According to DFT (r2SCAN), Hf₂FePtSb₂ [I4̄2d] (remark: signs depend on the cell's orientation) has a piezoelectric modulus e14 of 0.27 C/m2 and a piezoelectric modulus e36 of 0.54 C/m2.
According to MACE-MPA-0 (machine-learned potential), W3Ir5 [Amm2] (remark: without LO-TO splitting) has a highest Γ-point phonon frequency of 160 cm-1.
At the DFT (r2SCAN) level, Sr₃Au₈ [Immm] shows a CIE 1976 lightness of 75, a CIE a* of 3, a CIELAB b* (+ yellow, − blue) of 10 and a chroma in the CIE L*a*b* colour space of 10.
At the OFR2 level, Na₂BaPtO₄ [I4̄m2] shows an atomic volume of 15.0 Å³/atom.
At the optB86b-vdW level, TiTaO₄ [I4₁md] shows a magnetic moment of 0.17 Bohr magnetons per atom.
According to DFT (r2SCAN), LiSbO₃ [Pnna] (at a temperature of 300 K) has a lattice thermal conductivity along the a axis of 5.0 W m-1 K-1, a lattice thermal conductivity along [010] of 4.3 W m-1 K-1 and a c-axis phonon thermal conductivity k_ph of 6.1 W m-1 K-1.
According to DFT (r2SCAN), NaYbIrH₆ [F4̄3m] has an electric field gradient V_zz at Na of 0.00 ×10²¹ V/m², an electric field gradient V_zz at Yb of 0.00 ×10²¹ V/m², an electric field gradient V_zz at Ir of 0.00 ×10²¹ V/m², an electric field gradient V_zz at H of 1.09 ×10²¹ V/m², an asymmetry parameter η of the H EFG tensor of 0.15 and an absolute value of the nuclear quadrupole coupling constant of hydrogen of 0.076 MHz.
According to SevenNet-0 (machine-learned potential), In₄AlSb₃As₂ [Imm2] has a bulk elastic modulus of 42 GPa.
At the DFT (r2SCAN) level, NiAuSe₂ [P6₃/mmc] shows a largest spin magnetic moment in an atom-centered sphere of 0.80 Bohr magnetons, a splitting between spin-up and spin-down bands averaged over the top 1 eV of filled states of 0.010 eV, an average spin splitting in the lowest 1 eV of unoccupied states of 0.008 eV, a maximum current spin polarization of 0.0 % and an energy of the lowest competing magnetic order relative to the lowest altermagnetic order of 3.1 meV per magnetic atom.
At the DFT (r2SCAN) level, NiSbP [P213] shows a Ni 3d partial density of states at the Fermi level per eV per Ni atom of 0.20, a Sb 5s partial density of states at the Fermi level per eV per Sb atom of 0.020, a Sb 5p partial density of states at the Fermi level per eV per Sb atom of 0.21 and a P 3p partial density of states at the Fermi level per eV per P atom of 0.23.
According to r2SCAN+rVV10, C₁₁H₁₄ClNO₂ [P2₁] has an electric field gradient V_zz at N of -7.15 ×10²¹ V/m², an asymmetry parameter η of the N EFG tensor of 0.37, an absolute value of the nuclear quadrupole coupling constant of nitrogen of 3.53 MHz, a maximum nitrogen nuclear quadrupole resonance (NQR) frequency of 2.98 MHz, an electric field gradient V_zz at Cl of 34.7 ×10²¹ V/m² and an asymmetry parameter η of the Cl EFG tensor of 0.12.
At the r2SCAN+rVV10 level, Ta₂PtSe₄S₂ [C2/m] shows a density of states at the Fermi energy including spin-orbit interaction of 0.13 per eV per atom.
According to DFT (r2SCAN), Ti₆PdBi₂ [P6̄2m] has an electric field gradient V_zz at Pd of 12.5 ×10²¹ V/m², an asymmetry parameter η of the Pd EFG tensor of 0.06, an absolute value of the nuclear quadrupole coupling constant of palladium of 199 MHz, a maximum palladium nuclear quadrupole resonance (NQR) frequency of 59.7 MHz, an electric field gradient V_zz at Bi of 14.9 ×10²¹ V/m² and an asymmetry parameter η of the Bi EFG tensor of 0.15.
According to hybrid DFT (HSE06), the GeO₂/Ge(001) heterojunction with N replacing an interfacial Ge atom (1.55×10¹⁴ atoms/cm²) (remark: another sort of site lies lower; an idealized interface; this method failed its lab check) has a segregation energy from bulk Ge of -0.87 eV and an upward shift of the GeO₂ band edges relative to germanium caused by the dopant of -0.03 eV.
At the r2SCAN, for the best-conducting or the mean polarisation level, rock-salt YTe (remark: above a zero of ε1 at 2.34 eV that is too damped to count) shows an energy of the lowest-lying plasmon mode for the most conducting or the mean polarization of 16.00 eV.
At the r2SCAN+rVV10 level, melt-quenched amorphous Se-Te-Sb-Ge (17 at.% Te, 16 at.% Sb and 14 at.% Ge, balance Se) (remark: a learned potential made the glass) shows an optical dielectric constant of 9.63 and a zero-frequency dielectric constant of 20.7.
According to r2SCAN+rVV10 shifted to the HSE06 gap, Rb2LiUSe4 [P2/m] has a calculated onset energy in excess of the band gap E_g of 0.02 eV, an absorption threshold for vertical transitions at α = 10 μm⁻¹ of 2.47 eV, a direct-transition absorption coefficient α(589 nm) of 1.2 per μm and an ideal solar cell efficiency for a 0.5 μm thick absorber with direct absorption only of 23.9 %.
According to DFT (r2SCAN), SrSnF₆ [R3̄] has a shortest Sn–F distance of 1.97 Å and a shortest Sr–F distance of 2.67 Å.
According to DFT (r2SCAN), Ca₆PdAg₅ [Cmmm] has a Ca 3d partial density of states at the Fermi level per eV per Ca atom of 0.80, a Pd 4d partial density of states at the Fermi level per eV per Pd atom of 0.097 and an Ag 4d partial density of states at the Fermi level per eV per Ag atom of 0.029.
According to HSE06+D3(BJ), As₄Se₂S₃ [C2/c] (uniaxial strain ∥ [100]: -3.6%) has an onset energy of strong light absorption (abs. coeff. 10/μm) of 2.092 eV, a reflectivity R(λ = 589 nm) of 33.53 %, a n(589 nm) of 3.681, a n(193 nm) of 2.082 and an extinction coefficient κ (λ = 193 nm) of 1.880.
According to hybrid DFT (HSE06), Ti₅SnGa₂O₂ [Amm2] has a calculated E_gap of 0.00 eV.
At the PBE+D3 level, zinc-blende CuCl [F-43m] shows an optical permittivity ε_opt of 5.22. Experiment gives it an electronic permittivity of 3.61.
At the DFT (r2SCAN) level, YPS [P4/nmm] shows a volume-specific absorption cross-section σ_abs/V of a small sphere in H₂O (400–700 nm) of 23 μm²/μm³ and a volume-specific absorption cross-section σ_abs/V of a small sphere in H₂O (700–1350 nm) of 5.4 μm²/μm³.
At the DFT (r2SCAN) level, BaPd₂S₄ [P2₁/m] shows a bulk elastic modulus of 52 GPa.
At the r2SCAN+rVV10 level, Cs₆AlSb₃ [P2₁/m] (remark: doubtful: it includes the strain energy of another functional's geometry) shows a formation energy of -0.64 eV per atom.
At the DFT (r2SCAN) level, Cu₂GeSe₃ [Cmc2₁] (under biaxial strain of -1.5% in the (010) plane) shows a strain energy E_s of 4.001 meV per atom and a half-trace of the in-plane stress tensor (compression negative) of -1.906 GPa.
At the DFT (r2SCAN) level, pyrochlore Sm₂Hf₂O₇ shows a highest zone-centre vibrational wavenumber excluding the longitudinal-optical (LO) shift of 784 cm-1, a dominant Raman peak position (120–400 cm⁻¹ window) of 316 cm-1, a scattering efficiency S of the strongest band at Raman shifts from 120 to 400 cm⁻¹ of 180.9 10⁻⁹ per cm and steradian, a fraction of the full spectrum's integrated Raman intensity due to the strongest line from 120 to 400 cm⁻¹ of 61 % and a Raman efficiency summed over all non-longitudinal modes between 120 and 400 cm⁻¹ of 214.2 10⁻⁹ per cm and steradian.
According to hybrid DFT (HSE06), Cd₄S₂SeTe [P3m1] has an atomic volume of 28.7 Å³/atom.
At the r2SCAN with HSE06 band edges level, the Mg_Lu defect in Lu₅GaS₉ [P1̄] (2i site at (0.25, 0.49, 0.01), under the growth conditions most favorable for the defect) (remark: further charges may be stable) shows a formation energy ΔE_f with the Fermi level at the center of the bandgap of 0.45 eV.
According to DFT (r2SCAN), IrPtGe₂ [Pmc2₁] (remark: metallic, and in good metals electrons carry most of the heat) has a κ_e (Wiedemann–Franz, 300 K) of 37 W m-1 K-1, a Pugh's ratio B/G of 2.16, a longitudinal elastic wave velocity (v_l) of 4.56 km s⁻¹, a transverse wave speed c_T of 2.44 km s⁻¹, an average acoustic velocity of 2.73 km s⁻¹, a Debye temperature T_D of 323 K and a minimum lattice thermal conductivity of 0.83 W m-1 K-1.
At the DFT (r2SCAN) level, InSn [Cmmm] shows an unscreened Drude plasma energy of 10.13 eV, a smallest principal value of unscreened ħω_p of 9.78 eV, an energy of the lowest-lying plasmon of 12.11 eV, a −Re(ε)/Im(ε) at a wavelength of 633 nm of 1.2, a fraction of incident sunlight absorbed by an opaque specimen of 14 % and a luminous transmittance of a 10 nm thick film of 10 %.
At the HSE06 + SOC level, the AlAs₀.₇₅P₀.₂₅/In₀.₁₂₅Ga₀.₈₇₅P interface, pseudomorphic on Al₀.₄₃₇₅Ga₀.₅₆₂₅As(001) shows a conduction band offset (In₀.₁₂₅Ga₀.₈₇₅P relative to AlAs₀.₇₅P₀.₂₅) of 0.125 eV, a valence band offset (AlAs₀.₇₅P₀.₂₅ relative to In₀.₁₂₅Ga₀.₈₇₅P) of -0.326 eV, a calculated band gap E_g of AlAs₀.₇₅P₀.₂₅ of 1.931 eV and a calculated band gap E_g of In₀.₁₂₅Ga₀.₈₇₅P of 1.731 eV.